crystal	space group	case	observed	method	remark	result
Zr₄CoGe₃	Pm	-	-	r2SCAN	-	d_NN(Co–Ge) 2.49 Å; shortest Ge–Ge distance 2.62 Å; d_NN(Zr–Co) 2.70 Å; d_NN(Zr–Ge) 2.73 Å
C₂₀H₂₅NO₄	P1	-	-	HSE06	-	calculated bandgap energy 3.82 eV
ZrTi3N4	Pmmm	-	-	MS-PBEl	doubtful: it includes the strain energy of another functional's geometry	formation energy per atom -1.63 eV per atom
cubic InSb(110) covered by cubic InP(110)	-	-	-	r2SCAN+rVV10 with HSE06 band edges	-	valence band offset (InP relative to InSb) -0.60 eV; conduction band offset (InP relative to InSb) 0.69 eV
LuAgTeSe	P2/m	-	-	r2SCAN	-	ρ_calc 7.807 g/cm³; average nearest-neighbour interatomic distance 2.822 Å; cell length a 6.926 Å; lattice parameter b 4.197 Å; cell length c 7.171 Å; angle β between the conventional lattice vectors a and c 92.78 deg
Na₇Fe₃O₈	P1̄	-	-	r2SCAN+U shifted to the HSE06 gap	-	589 nm refractive index for polarization 29° off the c-axis 1.80; refractive index n at 48° from [010] (λ = 589 nm) 1.81; principal refractive index at 589 nm (17° from a) 1.85
Ti2RuSi2	P4/mbm	-	-	PET-OMat-S (machine-learned potential)	-	lowest zone-centre optic mode frequency (negative when imaginary) 88.44 cm-1
Ba₅Pt₂O₉	P321	-	-	r2SCAN	-	ratio of bulk modulus to shear modulus 2.43; longitudinal sound velocity v_L 4.18 km s⁻¹; transverse sound velocity 2.15 km s⁻¹; average sound velocity 2.41 km s⁻¹; Debye temperature T_D 281 K; theoretical minimum κ_L 0.72 W m-1 K-1
MnPO3F·2H2O	P-1	-	-	r2SCAN+U+rVV10	without LO-TO splitting	highest Γ-point phonon frequency 3652 cm-1
Ca₃AlO	Pm3̄m	ε_[110] = -1%, uniaxial	-	r2SCAN	-	lowest zone-centre optic mode frequency (negative when imaginary) 148.6 cm-1
BiTeSe₃	P2₁/m	-	-	r2SCAN+rVV10	-	ρ_calc 6.12 g/cm³
NiAu₇Zn₄	P1̄	-	-	r2SCAN	-	density of states at the Fermi level 0.28 per eV per atom
AgInP2Se6	P-31c	Se vacancy, in the growth that favours it most	-	r2SCAN+rVV10 with HSE06 band edges	further charges may be stable	E_form (E_F at midgap) 0.61 eV
Li₂O₂	P6̄2m	-	Li2O2 (P63/mmc): bulk modulus 94.77 GPa (powder, synchrotron XRD in a diamond anvil cell to 57 GPa); Li2O2 (hexagonal, P63/mmc): density 2.31 g/cm³ (298 K)	r2SCAN	-	shear modulus μ 47.5 GPa; Young's modulus E 120 GPa; Poisson's ratio (μ) 0.26; ρ_calc 2.37 g/cm³; B 82.1 GPa; universal anisotropic index 3.0
Ag2ScF5	Immm	-	-	PBEsol	-	calculated lowest direct band-gap energy E_dir 1.525 eV
Ba3MgTa2Se9	P-3m1	-	-	LDA	-	calculated bandgap energy 0.00 eV